Computed values

r2SCAN+rVV10 predicts that rhombohedral Hg1 In1 P1 Se1 [R3m] has a VBM-referenced center of mass of the occupied P 3p partial DOS of -2.70 eV, a 4p orbital population per Se atom (occupied states) of 4.9 and a VBM-referenced center of mass of the occupied Se 4p partial DOS of -2.50 eV. rev-vdW-DF2 gives orthorhombic In1 Li1 S1 Se1 [I212121] (remark: without LO-TO splitting) a highest-frequency Γ mode without LO–TO splitting of 369 1/cm. r2SCAN with HSE06 band edges gives V_O in tetragonal double perovskite Sr2CaWO6 (site 4e at 0 0 0.27) (remark: further charges may be stable; The perfect crystal gains by a distortion that a defect or a carrier set off in another calculation, so it is probably unstable at 0 K, and these numbers are for the undistorted form) a (+2/+1) thermodynamic transition level above the valence band edge of 3.50 eV and a (+2/+1) thermodynamic transition level below the conduction band edge of 1.03 eV. DFT (r2SCAN) gives tetragonal B2 Co5 Si1 Ti2 [P4/mbm] a magnetization M of 0.3 μB/atom. r2SCAN+rVV10 gives tetragonal Bi1 Br1 Sr4 Te2 [I4/mmm] a 5p orbital population per Te atom (occupied states) of 5.4, a VBM-referenced center of mass of the occupied Te 5p partial DOS of -2.29 eV, a 4p orbital population per Br atom (occupied states) of 5.7 and a VBM-referenced center of mass of the occupied Br 4p partial DOS of -4.80 eV. DFT (r2SCAN) gives K2Sb4O7 [C2/c] a NN Sb–O separation of 1.96 angstrom and a NN K–O separation of 2.64 angstrom. DFT (r2SCAN) gives Hf2Pd4Cu3 [C2/m] an interband part of Im ε(ω) at a photon energy of 0.5 eV of 59, an interband part of Im ε(ω) at a photon energy of 0.75 eV of 31, an interband part of Im ε(ω) at a photon energy of 1 eV of 18, an interband part of Im ε(ω) at a photon energy of 1.25 eV of 19, an interband part of Im ε(ω) at a photon energy of 1.5 eV of 19 and an interband part of Im ε(ω) at a photon energy of 2 eV of 21. DFT (r2SCAN) gives orthorhombic V-Fe-Ru compound V6FeRu [Cmmm] a μ0M of 0.032 T and a degree of spin polarisation at the Fermi energy of 17 %. DFT (r2SCAN) gives CaF2 [Fm-3m] (at 600 K) a frequency at 50% cumulative lattice thermal conductivity of 134 1/cm and a frequency at 90% cumulative lattice thermal conductivity of 275 1/cm. r2SCAN+rVV10 gives tetragonal magnesium tin arsenide (MgSnAs2) [P-4m2] a bulk modulus B0 of 56 GPa. DFT (r2SCAN) predicts that Ti8PdSi2Sb4 [I-42m] has a closest Si–Si contact distance of 2.49 angstrom, a NN Ti–Si separation of 2.58 angstrom and a NN Pd–Sb separation of 2.62 angstrom. DFT (r2SCAN) gives orthorhombic Ca-Ag-Sn compound Ca4Ag3Sn [Pmm2] an average Bader charge of Ca of 1.35 e, an average Bader charge of Ag of -1.30 e and an average Bader charge of Sn of -1.51 e. DFT (r2SCAN) predicts that Rh4Pd2In2C [P4/mmm] has an enthalpy of formation of -0.3 eV atom⁻¹. r2SCAN+rVV10 predicts that monoclinic cesium lutetium copper selenide (CsLuCuSe3) [P21/m] has a plasma frequency ωp of 1.67 eV, a Fermi-surface rms average of vF of 2.41 ×10⁵ m/s, a ρλ of 45.1 ×10⁻¹⁶ Ω m², a plasma frequency along the direction where it is lowest of 0.70 eV, a maximum Drude plasma frequency of 2.41 eV and a best-axis ρλ of 22.1 ×10⁻¹⁶ Ω m². DFT (r2SCAN) gives Sr2Au7Zn12 [P-6] a 5d orbital population per Au atom (occupied states) of 9.8, an occupied Au 5d band center relative to the Fermi level of -5.07 eV, a 3d orbital population per Zn atom (occupied states) of 10 and an occupied Zn 3d band center relative to the Fermi level of -7.60 eV. Experimentally, V2O5 (Pmmn) has a linear thermal expansion coefficient of 17.2 10⁻⁶/K (303 to 902 K, X-ray powder diffraction). DFT (r2SCAN) predicts that B-V2O5 [C2/c] has a mean linear expansion coefficient α at 100 K of 3.6 10⁻⁶/K, a mean linear expansion coefficient α at 200 K of 6.9 10⁻⁶/K, a mean linear expansion coefficient α at 300 K of 8.3 10⁻⁶/K, a mean linear expansion coefficient α at 400 K of 8.9 10⁻⁶/K, a mean linear expansion coefficient α at 500 K of 9.3 10⁻⁶/K and a mean linear expansion coefficient α at 700 K of 9.7 10⁻⁶/K. HSE06 with spin–orbit coupling predicts that holes in the valence band of triclinic O4 S1 Sn1 [P-1] has a Seebeck coefficient S at T = 600 K and doping concentration 1e+18 cm⁻³ of 594 μV/K, a Seebeck coefficient S at T = 600 K and doping concentration 1e+19 cm⁻³ of 397 μV/K, a Seebeck coefficient S at T = 600 K and doping concentration 1e+20 cm⁻³ of 207 μV/K and a Seebeck coefficient S at T = 600 K and doping concentration 1e+21 cm⁻³ of 65 μV/K. DFT (r2SCAN) gives trigonal Ga2 Ge4 O14 Ra3 [P321] an energy above the convex hull of 31 meV/atom, a cohesive energy Ec of 5.11 eV atom⁻¹, a mass density of 6.61 g/cm³ and a formation energy E_f calculated with spin–orbit coupling (SOC) of -2.267 eV atom⁻¹. DFT (r2SCAN) predicts that the (001) monoclinic Ca-Ag-Sn compound Ca3AgSn3 surface [C2/m] has a surface energy σ of 0.7 J/m^2. DFT (r2SCAN) predicts that Ni6Zn5Ga [P2/m] has an atomic volume of 12 Å^3/atom. DFT-PBEsol gives tetragonal Mo-Ru-Hg compound MoRuHg [I4mm] (on the lattice of MoRuAu) a lowest optical-branch frequency at the BZ center (negative for an imaginary mode) of 158.8 1/cm. r2SCAN+rVV10 gives triclinic C22H18CuN2O18Yb2 [P-1] a mh* (14° from b) of 17 m_0 and a valence-band hole effective mass at an angle of 15° to the reciprocal axis a* of 38 m_0. hybrid DFT (HSE06) predicts that trigonal strontium silver aluminum fluoride (SrAgAlF6) [P-31c] has a high-frequency dielectric constant ε∞ of 2.09, an index of refraction of 1.45, a birefringence of 0.033, a sub-bandgap reflectance of 0.033 and an αe of 8.38 Å³ per formula unit. DFT (r2SCAN) gives orthorhombic O15 P4 Si1 Y2 [P21212] a computed minimum direct energy gap of 6.58 eV.